[PET-MAD-S 1.6 (machine-learned potential)] Al3N8Sc4Y (R3m): formation energy per atom = -1.8 eV per atom
[HSE06+D3] BeGeP2 (I-42d): magnetic moment = 0.0 μB/atom
[r2SCAN] NiPtY2 (Amm2): nearest-neighbour bond length d(Ni–Pt) = 2.66 Å, nearest-neighbour bond length d(Y–Ni) = 2.92 Å
[r2SCAN] FLuSe (Pnma): CBM effective mass = 1.50 mₑ
[r2SCAN] Be2F5Rb (C2), at 300 K: CV per unit volume = 2.16 MJ/(m³ K)
[r2SCAN] AgSi3Sr2 (Fddd): Fermi-level DOS projected onto Sr 4d orbitals (per eV per Sr atom) = 0.21, Fermi-level DOS projected onto Ag 4d orbitals (per eV per Ag atom) = 0.020, Fermi-level DOS projected onto Si 3p orbitals (per eV per Si atom) = 0.18
[r2SCAN] Ti6AgSn (P-6m2): principal EFG component Vzz at the Ag site = 3.16 ×10²¹ V/m², EFG asymmetry (Ag) = 0.41, principal EFG component Vzz at the Sn site = 1.25 ×10²¹ V/m², EFG asymmetry (Sn) = 0.99
[optPBE-vdW] Ca3SSe2 (P-3m1) (remark: without LO-TO splitting): highest Γ-point phonon frequency = 281 cm-1
[r2SCAN] V5S6 (P-31c): rms displacement of V along c at 298 K = 0.068 Å, V RMS displacement ⊥ c at 298 K = 0.078 Å, rms displacement of S along c at 298 K = 0.076 Å, S RMS displacement ⊥ c at 298 K = 0.071 Å
[r²SCAN+rVV10 with HSE06 band edges] C18H12Lu2O14 (P-1), V_O center, site 2i at 0.36 0.55 0.33: ε(+2/0) − Ev = 1.69 eV, Ec − ε(+2/0) = 2.63 eV
[r2SCAN] Ag2Au (Immm): absorption cross section per particle volume (C_abs/V) for a small sphere immersed in water, 400 to 700 nm = 44 μm²/μm³, absorption cross section per particle volume (C_abs/V) for a small sphere immersed in water, 700 to 1350 nm = 0.84 μm²/μm³
[r2SCAN] CuInSSe2Ti (Cmcm): N(EF) = 0.053 per eV per atom
[r²SCAN with HSE06 band edges] AsMg2P3Si2 (C2), V_Mg center, in the growth that favours it most: defect formation energy of the -1 charge state for EF at the valence band edge = 3.44 eV, defect formation energy of the -2 charge state for EF at the valence band edge = 4.41 eV
[r²SCAN+U] BCuLaO5Ra (P4bm): V/N = 13 A^3/atom
[r²SCAN+rVV10] AlCl4Ga (Pnna): mean force-constant self-term for Ga = 17 N/m, mean force-constant self-term for Al = 257 N/m, mean force-constant self-term for Cl = 87 N/m
[r2SCAN] KO4OsRb2 (I4/mmm): per-atom electron population of the occupied O(2p) states = 4.9, occupied O 2p band center relative to the valence band maximum = -3.72 eV
[PBEsol+D3(BJ)] lithium azide (LiN3) (C2/m), (010) surface, 9.9 Å film: surface electron affinity χ = 1.8 eV
[r2SCAN] HfZrGeC (P-6m2): band center ε_4p − EF of occupied Ge states = -2.85 eV, per-atom electron population of the occupied C(2p) states = 3.3, band center ε_2p − EF of occupied C states = -3.52 eV
[GFN1-xTB (tight binding)] MoSi5C6 (P3m1): frequency of the lowest Γ-point optical mode (negative values denote imaginary frequencies) = 83.41 cm-1
[r2SCAN] Sc3Ni3Ga (Cmcm): average volume of scandium atoms by Bader partitioning = 11.6 Å³, average volume of nickel atoms by Bader partitioning = 19.5 Å³, average volume of gallium atoms by Bader partitioning = 18.7 Å³
[HSE06] B-type O3Sc2 (C2/m): theoretical Eg (direct) = 5.51 eV, theoretical Eg (with SOC) = 5.23 eV [experimental value: O3Sc2 (Ia-3): band gap 5.7 eV]
[r²SCAN+rVV10] GeTe (R-3m): interband ε2 at 0.5 eV = 2.6, interband ε2 at 0.75 eV = 8.9, interband ε2 at 1 eV = 12, interband ε2 at 1.25 eV = 13, interband ε2 at 1.5 eV = 16, interband ε2 at 2 eV = 15
[r²SCAN with independent particles and HSE06's gap] BeCu2GeS4 (I-42m), gap: HSE06, wavelength: 589, thickness: 500: difference in optical absorption threshold between polarizations = 0.41 eV, α(589 nm) = 2.79 per μm, photovoltaic efficiency limit for an absorber thickness of 500 nm = 24.5 %, high-frequency dielectric constant ε∞ in the independent-particle approximation = 6.81
[r²SCAN+U+rVV10] BrI5Rb2V (Fmm2): N(EF) = 0.40 per eV per atom
[r2SCAN] Pt2Ta (Cmcm), at 600 K (remark: metallic, and in good metals electrons carry most of the heat; by r2SCAN, their part is 32 W/(m K) at 300 K; the lattice part leaves out scattering by electrons, so may be too high): lattice thermal conductivity along the a axis = 1.4 W/m-K, κph ∥ b = 1.4 W/m-K, κL along c = 1.4 W/m-K
[PBEsol] Cu3N (P6_322): V/N = 11 A^3/atom [experimental value: Cu3N (Pm-3m): volume 13.87 Å³/atom (diffraction)]
[r2SCAN] B4Fe2IrRh2Y2 (Fmmm): magnetic moment = 0.0 μB/atom
[r²SCAN+rVV10] Br5Cu2Li2 (P-1): V/N = 24 A^3/atom
[PBEsol] orthorhombic Cu3Ge, +0.75% biaxial strain in the (001) plane: frequency of the lowest Γ-point optical mode (negative values denote imaginary frequencies) = 107.0 cm-1
[r2SCAN] Mg2PtGa3 (P63/mmc): optical dielectric constant (real part, 633 nm) = -2.3, Im(ε) at 633 nm = 38
[r2SCAN] RhPd2Al3 (P4/mmm): nearest-neighbour bond length d(Rh–Al) = 2.59 Å, nearest-neighbour bond length d(Pd–Al) = 2.63 Å
[r2SCAN] B2Cs2O13S3 (P2_1/c): mean Bader effective charge QB of Cs = 0.94 e, mean Bader effective charge QB of B = 2.45 e, mean Bader effective charge QB of S = 4.05 e, mean Bader effective charge QB of O = -1.46 e